DFT results

When SrBi2O6 (P-31m) is measured, the volume is 15.77 Å³/atom (diffraction). We ran DFT (PBE) on SrBi2O6 (P-31m) and found that its volume is 16.6 Å³/atom.
Experimentally, AlF6K2Li (Fm-3m) has a volume of 12.06 Å³/atom (diffraction). When cubic AlF6K2Li (Fm-3m, No. 225) is calculated with PBE0, the volume is 12.2 Å³/atom.
We ran r2SCAN+rVV10 on ruthenium tetroxide (RuO4) (R3c, No. 161) and found that its volume is 14.9 Å³/atom.
When Hf3In2O9 (C2, No. 5) is calculated with r2SCAN+U, the volume is 11.9 Å³/atom.
When ordered TaAs0.5P0.5 (Imm2, No. 44) is calculated with SevenNet-0 (machine-learned potential), the volume is 16.9 Å³/atom.
When CoN2Si (Pna21, No. 33) is calculated with DFT (r2SCAN), the volume is 10.2 Å³/atom.
When Li2S8Zr5 (C2/m, No. 12) is calculated with DFT (r2SCAN), the volume is 18.8 Å³/atom.
Measurements on AlAs (F-43m) at ambient pressure find a volume of 22.67 Å³/atom (diffraction). When cubic aluminum arsenide (at 4 GPa) is calculated with PET-MAD-S 1.6+D3(BJ) (machine-learned potential), the volume is 21.5 Å³/atom.
We ran DFT (r2SCAN) on Hf4MgS5 (P63/mmc, No. 194) and found that its volume is 17.1 Å³/atom.
We ran DFT (r2SCAN) on Mo3S3Tl (P63/m, No. 176) and found that its volume is 21.3 Å³/atom.
Measurements on TiSi2 (Fddd) find a volume of 14.14 Å³/atom (diffraction). We ran SevenNet-l3i5 (machine-learned potential) on C49 titanium disilicide and found that its volume is 14.3 Å³/atom.
When Mg3ZnS4 (P-43m) is calculated with hybrid DFT (HSE06), the volume is 22.0 Å³/atom.
When C3Lu4 (I-43d, No. 220) is calculated with hybrid DFT (HSE06), the volume is 16.0 Å³/atom.
We ran PBE+D3 on B2NP (Amm2, No. 38) (-3% uniaxial strain along [100]) and found that its volume is 10.5 Å³/atom.
Experiment gives InTe (Fm-3m) a volume of 29.22 Å³/atom (diffraction). We ran DFT (PBEsol) on indium monotelluride (InTe) (Fm-3m, No. 225) and found that its volume is 29.2 Å³/atom.
We ran DFT (r2SCAN) on Br2FRb (P4/mmm, No. 123) and found that its volume is 29.8 Å³/atom.
When AlRe2Ta (Fm-3m, No. 225) is calculated with DFT (r2SCAN), the volume is 15.2 Å³/atom.
Measurements on unstrained AuGeLa (P63mc) find a volume of 23.45 Å³/atom (diffraction). When AuGeLa (P63mc, No. 186) (+0.8% uniaxial strain along [0001]) is calculated with DFT (r2SCAN), the volume is 24.0 Å³/atom.
Experimentally, ZrN (Fm-3m) has a volume of 11.99 Å³/atom (diffraction). When zirconium nitride (ZrN) (P63/mmc, No. 194) is calculated with DFT (PBE), the volume is 12.6 Å³/atom.
When HfK2O3 (Cmcm, No. 63) is calculated with DFT (r2SCAN), the volume is 17.7 Å³/atom.
When Co2PdPt2 (I4mm) is calculated with DFT (r2SCAN), the volume is 13.7 Å³/atom.
When K3Te2Se (P-62m) is calculated with r2SCAN+rVV10, the volume is 39.1 Å³/atom.
We ran DFT (r2SCAN) on N2TaV (Imm2, No. 44) and found that its volume is 9.7 Å³/atom.
We ran DFT (r2SCAN) on Be4NaP4Sc (P-3m1, No. 164) and found that its volume is 15.2 Å³/atom.
When AuMn2Pt (P4/mmm, No. 123) is calculated with DFT (PBE), the volume is 15.6 Å³/atom.
We ran DFT (r2SCAN) on Mg2FeGeO6 (Cc) and found that its volume is 10.9 Å³/atom.
We ran DFT (r2SCAN) on IrBe2Si (Pmmn) and found that its volume is 11.1 Å³/atom.
When Li3RhSi (R3m, No. 160) is calculated with r2SCAN+rVV10, the volume is 13.3 Å³/atom.
Experimentally, AlF6LiNa2 (P21/c) has a volume of 10.63 Å³/atom (293 K, diffraction). When AlF6LiNa2 (Pnma, No. 62) is calculated with r2SCAN+rVV10, the volume is 11.3 Å³/atom.
We ran PBE+D3(BJ) on ordered Hf0.75Zr0.25S1.25Se0.75 (Pm, No. 6) (+1.5% uniaxial strain along [100]) and found that its volume is 22.8 Å³/atom.
In the lab, BP (F-43m) shows a volume of 11.77 Å³/atom (diffraction). When BP (Fm-3m) is calculated with PBEsol+D3(BJ), the volume is 9.6 Å³/atom.
In the lab, MgS (Fm-3m) shows a volume of 17.61 Å³/atom (diffraction). When rock-salt MgS (Fm-3m) is calculated with PET-OMAD-S (machine-learned potential), the volume is 17.4 Å³/atom.